compound  space group  case  functional  result  measured
SrGaAlS4  P4/nbm  -  r²SCAN  elastic constant C11 62.1 GPa; elastic constant C12 21.8 GPa; elastic constant C13 18.2 GPa; elastic constant C33 120 GPa; elastic constant C44 22.7 GPa; elastic constant C66 20.1 GPa  -
La3GaCrS7  P63  -  r²SCAN  hole effective mass in the ab plane 36 mₑ; m_h* (∥ c) 3.1 mₑ  -
BaMg11Al  C2/m  -  r²SCAN  elastic constant C11 68.1 GPa; elastic constant C12 20.0 GPa; elastic constant C13 21.1 GPa; elastic constant C22 71.3 GPa; elastic constant C23 21.5 GPa; elastic constant C33 66.7 GPa  -
CaCuHg2F8  P-1  -  r2SCAN shifted to the HSE06 gap  photon energy hν at the 1 per micron onset of direct absorption 4.51 eV; calculated offset of the absorption onset above the band gap 0.48 eV; photon energy hν at the 10 per micron onset of direct absorption 6.23 eV; 589 nm absorption coefficient due to k-conserving transitions 0.00 per μm; ideal solar cell efficiency for a 0.5 μm thick absorber with direct absorption only 0.0 %  -
PdF2-type cobalt(II) fluoride  -  -  r2SCAN+U  Co–F nearest-neighbor distance 2.06 angstrom  -
Ba6Mg12Bi11Sb  P31m  -  r²SCAN  magnetic moment per atom 0.00 μ_B/atom  -
TaPt2  Fd-3m  -  PBEsol  V/N 16.1 Å³/atom  TaPt2 (Cmcm): volume 15.90 Å³/atom (diffraction)
DyAlO3 (dysprosium aluminate)  Pnma  evaluated at temperature T = 600 K  r²SCAN  cutoff frequency for 50% of the phonon heat transport 73 cm^-1; cutoff frequency for 90% of the phonon heat transport 412 cm^-1  -
Na4Ca2H  P-3m1  -  r2SCAN+rVV10  V/N 32.5 Å³/atom  -
NbTe4 (niobium tetratelluride)  P4/mcc  -  r2SCAN+rVV10  σ_abs/V for a small spherical nanoparticle in water at λ = 400–700 nm 9.7 μm²/μm³; σ_abs/V for a small spherical nanoparticle in water at λ = 700–1350 nm 3.7 μm²/μm³  -
chalcopyrite zinc germanium arsenide  -  uniaxial [100] strain of -1%  GW (G₀W₀@HSE06)  calculated min. direct gap 1.334 eV  unstrained ZnGeAs2 (I-42d): band gap 1.15 eV
Rb2TlVCl6  P21/m  -  r2SCAN+U+rVV10  maximum local spin magnetic moment μ_spin within a sphere 1.75 μB  -